Q: What does HSE06, as a correction to r2SCAN+rVV10 give for the (110) surface of AgInSnSe4 (I-4) (remark: a learned potential puts a cut that couldn't be used 0.12 J/m² lower)?
A: The surface ionisation energy (IE) of the most stable crystal face calculated with HSE06 is 6.06 eV and the surface electron affinity χ calculated with HSE06 is 4.47 eV.

Task: estimate the HSE06 result for orthorhombic CsCuAl2Te4 (No. 46).
Answer: computed band gap 2.57 eV

In the lab, V2O3 (C2/c) shows a band gap of 0.6 eV (at an unstated temperature).
Task: estimate the GW (G₀W₀@HSE06) result for monoclinic divanadium trioxide.
Answer: computed band gap 2.24 eV

Experiment gives MgGeO3 (Pbca) a static permittivity of 6.8 (polycrystal, microwave dielectric measurement).
Task: estimate the r2SCAN result for CaIrO3-type magnesium metagermanate.
Answer: ⟨ε_∞⟩ 3.60, average static dielectric constant 21.1, average polar optical phonon energy ħω_po 76 meV and average phonon energy 51 meV

Task: estimate the r2SCAN result for AgSeF6 (Fm-3m).
Answer: F_vib including zero-point energy at 50 K 38 meV/atom, F_vib including zero-point energy at 100 K 33 meV/atom, F_vib including zero-point energy at 200 K 14 meV/atom, F_vib including zero-point energy at 298 K -15 meV/atom, F_vib including zero-point energy at 600 K -145 meV/atom and F_vib including zero-point energy at 1000 K -376 meV/atom

Q: What does r2SCAN+rVV10 give for C9H20Br5N (I-4)?
A: The average Bader volume per C atom is 8.8 Å³, the average Bader volume per H atom is 6.5 Å³, the average Bader volume per N atom is 7.2 Å³ and the average Bader volume per Br atom is 34.6 Å³.

Q: What does MS2 give for MgTaPt2 (Pmm2)?
A: The computed band gap is 0.00 eV.

Task: estimate the HSE06 result for the complex formed by arsenic at the silicon position and an oxygen interstitial defect in 4H-carborundum.
Answer: total magnetisation (charge state +1) 0 μB and total magnetisation (charge state -1) 0 μB

Q: What does r2SCAN give for orthorhombic zinc germanium dinitride (for T = 600 K)?
A: The 3rd-order/2nd-order force ratio in percent for thermal displacements with classical statistics is 20, the Γ_4ph as a percentage of Γ_total for heat-carrying phonons is 8 and the percentage contribution of tunneling to thermal conductivity is 1.

Q: What does r2SCAN+rVV10 give for rhombohedral La7ReCl12 (No. 148)?
A: The per-atom electron population of the occupied La(5d) states is 1.7, the La 5d-band center vs. VBM (occupied states) is -3.43 eV, the per-atom electron population of the occupied La(4f) states is 0.2, the La 4f-band center vs. VBM (occupied states) is -2.84 eV, the per-atom electron population of the occupied Re(5d) states is 5.9 and the Re 5d-band center vs. VBM (occupied states) is -1.72 eV.

Q: What does r2SCAN give for Fr2Am3O6 (C2/m)?
A: The atomic volume is 21.7 Å3/atom.

Q: What does r2SCAN give for NH4CsF2 (Pnma)?
A: The mean force-constant self-term for Cs is 32 N/m, the mean force-constant self-term for N is 939 N/m, the mean force-constant self-term for H is 232 N/m and the mean force-constant self-term for F is 46 N/m.

Task: estimate the r2SCAN+rVV10 result for orthorhombic MgPd5P4 (No. 25).
Answer: net magnetization 0.00 Bohr magnetons per atom

Q: What does r2SCAN give for the (11-20) surface plane of rhombohedral ordered Mg0.5Cd0.5S (No. 160) (film thickness 4.1 Å)?
A: The computed band gap is 3.16 eV.

Task: estimate the HSE06 result for tetragonal Sc3Ru2Si (No. 123).
Answer: density of electronic states g(E) within roughly 0.2 eV on either side of the Fermi level 0.296 states/eV per atom

Task: estimate the r2SCAN+U result for triclinic Cu2Mg(PO4)2 (No. 2).
Answer: volumetric mass density 4.06 g cm⁻³ and formation energy ΔE_cp relative to the most competing phases 33 meV/atom